Experimental results

compound & method & volume of the conventional unit cell [Å³] \\
\hline
MnBiPO5 (P21/c, Z = 4, diffraction) & experiment & 427.2 \\